Values from experiment

[measured] SrSi3Au (I4mm, Z = 2): cell volume V = 193.4 Å³